Simulation summary

Calculations on B4O12SrTi3 in C2 with r²SCAN+U yield a net magnetic moment μ of 0.00 Bohr magnetons per atom.
Calculations on CoCsSe3Zr in P2_1/m with r²SCAN+rVV10 yield a net magnetic moment μ of 0.00 Bohr magnetons per atom.
With HSE06+D3, we obtain for Au2O3Se3S in P21/m a net magnetic moment μ of 0.00 Bohr magnetons per atom.
Calculations on Mn4O8Zn in R-3m with r²SCAN+U yield a net magnetic moment μ of 0.00 Bohr magnetons per atom.
Calculations on AgUF6 in R-3 with r²SCAN+U yield a net magnetic moment μ of 0.12 Bohr magnetons per atom.
Calculations on Al3Fe2Ni4TiZn2 in P-3m1 with PBEsol yield a net magnetic moment μ of 0.00 Bohr magnetons per atom.
Calculations on Ba2CuGe2O7 in P-42_1m with r²SCAN0 yield a net magnetic moment μ of 0.08 Bohr magnetons per atom.
With HSE06, we obtain for FeNO4 in C2 a net magnetic moment μ of 0.00 Bohr magnetons per atom.
When unstrained GdO4Ta (C2/c) is measured, the saturation moment per atom is 1.147 μB (powder, saturating magnetisation at 2 K and 9 T). With PBEsol+U, we obtain for M'-type GdO4Ta (applied [010]–[100] shear of +3%) a net magnetic moment μ of 1.17 Bohr magnetons per atom.
With r2SCAN, we obtain for LaY2Co6 in P6/mmm a net magnetic moment μ of 0.00 Bohr magnetons per atom.
With r2SCAN, we obtain for Ge2LaTaV in I-4m2 a net magnetic moment μ of 0.00 Bohr magnetons per atom.
With r2SCAN, we obtain for clinopyroxene GeMgO3 in C2/c a net magnetic moment μ of 0.00 Bohr magnetons per atom.
With r2SCAN, we obtain for Br5ClCrCs2 in I4mm (ε_biax = -2.4% in the (001) plane) a net magnetic moment μ of 0.23 Bohr magnetons per atom.
Calculations on Ag2Mn2NiO6 in R3 with B1WC yield a net magnetic moment μ of 0.18 Bohr magnetons per atom.
Calculations on AlIn2O6Ru in R-3 with r2SCAN yield a net magnetic moment μ of 0.10 Bohr magnetons per atom.
With r2SCAN, we obtain for TmV31C31H in Cm (remark: 4f moments left out) a net magnetic moment μ of 0.00 Bohr magnetons per atom.